Simulation summary

CuZnAsSe4 (I-4) by r2SCAN+rVV10 => formation energy from the elements -0.29 eV per atom
K2SiP2 (#72) by r2SCAN+rVV10 => dimensionless Fröhlich parameter α (electrons) 1.65, large-polaron binding energy Ep (electrons) 49.5 meV, Fröhlich hole–LO-phonon coupling constant α 2.18, large hole polaron binding energy 64.0 meV, average LO phonon energy 30 meV, static relative permittivity εs entering the polaron model 8.8
B6O (R-3m), -1.6% uniaxial strain along [1-100] by DFT-PBEsol => static dielectric constant ε0 6.4
KZnAs (P63/mmc), +1.5% uniaxial strain along [0001] by DFT-PBEsol => volume 26.2 Å³ per atom; vs lab value: unstrained KZnAs (P63/mmc): volume = 26.43 Å³/atom (diffraction)
CaAl2Si2 (#164) by DFT-r2SCAN => ω_max(Γ) without LO-TO splitting 383 cm-1, lowest optical phonon frequency 127 cm-1, Ca vibrational wavenumber (in phase with its own images) 163 cm-1
ordered Mg0.5Zn0.5O (#187), +2% uniaxial strain along [1-100], other dimensions held by HSE06@PBE => calculated lowest direct bandgap 3.740 eV; vs lab value: Mg0.5Zn0.5O (alloy, P63mc): band gap = 4.5 eV (film)
MgGa2Te4 (#111) by DD-RSH-CAM with spin-orbit coupling => calculated bandgap energy 1.50 eV
Sr2(NO3)(OH)3 (#189) by DD-r2SCANH with spin-orbit coupling => calculated bandgap energy 6.99 eV
As3P (#160) by DFT-PBEsol => density ρ 5.43 g/cc, Fermi-level density of states 0.09 per eV per atom
K2Ge2Si2O7 (P-3m1) by DFT-r2SCAN => formation energy from the elements -2.38 eV per atom
AgAl4 (I4/mmm), on the lattice of CuAl4 by DFT-PBEsol => electronic density of states near the Fermi level (within about 0.2 eV) 0.308 states/eV per atom, directionally averaged bare plasma frequency 8.854 eV, free-carrier plasma energy in the ab plane 9.597 eV, direction-averaged ρλ 7.607 10⁻¹⁶ Ω m², product of resistivity and electron mean free path in the ab plane 6.700 10⁻¹⁶ Ω m²
Li2TiS2 (#164) by DFT-r2SCAN => density ρ 2.67 g/cc, decomposition energy (negative if stable) 145 meV per atom, E_coh 4.17 eV per atom
2H-MoSe2 (#194), neutral native selenium interstitial, 24-atom cell by PBE+D3(BJ) (remark: doubtful) => net spin magnetic moment per cell 0.138 μB, highest spin moment of any atom 0.030 μB
SrMn2P2F (#139) by DFT-r2SCAN => largest site-resolved magnetic moment 3.60 μB, μ_0M_s 0.00 T, unsigned degree of spin polarisation at EF 0.0 %, energy of the lowest non-ferromagnetic order relative to the ferromagnetic state -431 meV per magnetic atom
Zr2Ni (#140), at 1.5 GPa by DFT-r2SCAN => ρ0 × λ (∥ c) 16.89 10⁻¹⁶ Ω m²
LuAuH (#187) by DFT-r2SCAN => net magnetization 0.00 μB/atom
Rb2TeI2Cl4 (C2/m) by r2SCAN+rVV10 => volume 33.7 Å³ per atom
Sr3Bi2Fe2O9 (#139) by r2SCAN+U => net magnetization 0.00 μB/atom
Rb2HgNiF6 (#225), transition: Néel by r2SCAN+U fit to orders, mean field => molecular-field Néel point (fit to ordered spin states) 24 K
ZnAl3TiN5 (#160) by DFT-HSE06 => formation energy from the elements -1.21 eV per atom
ordered In0.25Ga0.75 (#59) by DFT-r2SCAN => volume 20.6 Å³ per atom
MnPt (P4/mmm) by DFT-r2SCAN => density ρ 14.13 g/cc, decomposition energy (negative if stable) -176 meV per atom, E_coh 5.21 eV per atom, Fermi-level density of states 0.09 per eV per atom
GaICl4 (#5) by DFT-HSE06 => calculated lowest direct bandgap 3.09 eV
LaMg2ScO5 (#63) by DFT-r2SCAN => calculated lowest direct bandgap 4.14 eV